formula	unit cell volume (measured) [Å³]
HoGaNi (Pnma, 12 atoms per cell, diffraction)	213.1